Computed values

PET-OMat-S+D3(BJ) (machine-learned potential) predicts that CuMgKS<sub>2</sub> in P2/c (under an applied pressure of 4.5 GPa) has a volume of 20 Å^3/atom.
r²SCAN predicts that W<sub>3</sub>Ta<sub>4</sub>Ti in Pmmm has a volume of 17 Å^3/atom.
r²SCAN gives WMnB in Pnma a volume of 11 Å^3/atom.
PET-OMAD-S (machine-learned potential) gives GePb<sub>4</sub>C in Cm (remark: doubtful: it relaxed to a cell whose proportions differ from the given one's by over 8%) a volume of 28 Å^3/atom.
GGA-PBEsol gives Sc2Zr3Zn2 in R3m a volume of 20 Å^3/atom.
HSE06 predicts that Al<sub>3</sub>Pt<sub>2</sub> in P-3m1 has a volume of 16 Å^3/atom.
HISS+SOC gives ZnTi<sub>6</sub>Sb<sub>2</sub> in P-62m a volume of 18 Å^3/atom.
r²SCAN predicts that NpPdLi<sub>2</sub>O<sub>6</sub> in R3 has a volume of 11 Å^3/atom.
r2SCAN+rVV10 predicts that FeBSe<sub>3</sub> in C2/m has a volume of 19 Å^3/atom.
r2SCANh gives Zn<sub>3</sub>Mg<sub>2</sub>O<sub>5</sub> in C2 a volume of 12 Å^3/atom.
r²SCAN gives Ti<sub>2</sub>GeO<sub>6</sub> in P4<sub>2</sub>/mnm a volume of 10 Å^3/atom.
Experimentally, unstrained C (Fd-3m) has a volume of 5.67 Å³/atom (313 K, diffraction). SCC-DFTB (tight binding) gives C (carbon) in C2/m (uniaxial strain ε = +0.5% along [100]) a volume of 6 Å^3/atom.
Measurements on PtGeSe (Pca21) find a volume of 18.24 Å³/atom (diffraction). r2SCANh gives PtGeSe in Pca2<sub>1</sub> a volume of 18 Å^3/atom.
r²SCAN gives Al<sub>3</sub>Ag<sub>4</sub>MgCa<sub>2</sub> in P-4m2 a volume of 21 Å^3/atom.
r²SCAN predicts that CdPb<sub>4</sub>S<sub>3</sub>Se<sub>2</sub> in I4/mmm (uniaxial strain ε = -2.4% along [001]) has a volume of 26 Å^3/atom.
PET-OMAD-S (machine-learned potential) gives Ga<sub>5</sub>In<sub>2</sub>Sb<sub>7</sub> in R3m a volume of 30 Å^3/atom.
r²SCAN gives CuSr<sub>3</sub>Ge<sub>2</sub> in Pnma a volume of 29 Å^3/atom.
r²SCAN gives Zn<sub>9</sub>Ni<sub>4</sub> in I-43m a volume of 13 Å^3/atom.
r²SCAN predicts that CuBiSrOSe<sub>2</sub> in P2<sub>1</sub>/m has a volume of 22 Å^3/atom.
PET-OMat-S (machine-learned potential) predicts that Ta5Ru3 in Cmmm has a volume of 16 Å^3/atom.
r2SCAN+rVV10 predicts that C<sub>12</sub>H<sub>14</sub>Cr<sub>2</sub>N<sub>2</sub>O<sub>7</sub> in P2<sub>1</sub> has a volume of 10 Å^3/atom.
Measurements on MgSiO3 (P21/c) find a volume of 10.41 Å³/atom (diffraction). r²SCAN gives low clinoenstatite magnesium metasilicate a volume of 10 Å^3/atom.
r²SCAN predicts that CoNiS<sub>4</sub> in P2<sub>1</sub>/c has a volume of 15 Å^3/atom.
rVV10 predicts that SnLi<sub>2</sub>I<sub>6</sub> in R-3 has a volume of 34 Å^3/atom.
r2SCAN+rVV10 gives Ag<sub>5</sub>Cl<sub>8</sub> in C2/m a volume of 23 Å^3/atom.
r²SCAN gives ZrFe4Al8 in I4/mmm a volume of 14 Å^3/atom.
r2SCAN+rVV10 gives GeS<sub>4</sub> in P-4 a volume of 23 Å^3/atom.
LDA gives YZr3N4 in Pm-3m a volume of 12 Å^3/atom.
r²SCAN predicts that Cu<sub>2</sub>Mg<sub>2</sub>Ca<sub>3</sub>Sb<sub>4</sub> in P-3m1 has a volume of 25 Å^3/atom.
SevenNet-0 (machine-learned potential) gives RhYH<sub>6</sub> in R-3m a volume of 9 Å^3/atom.
Experimentally, Bi2ZnB2O7 (Pba2) has a volume of 12.13 Å³/atom (293 K, diffraction). HSE06 gives orthorhombic Bi2ZnB2O7 in Pba2, no. 32 a volume of 12 Å^3/atom.
r2SCAN+U gives CrSbO4 in I41md a volume of 11 Å^3/atom.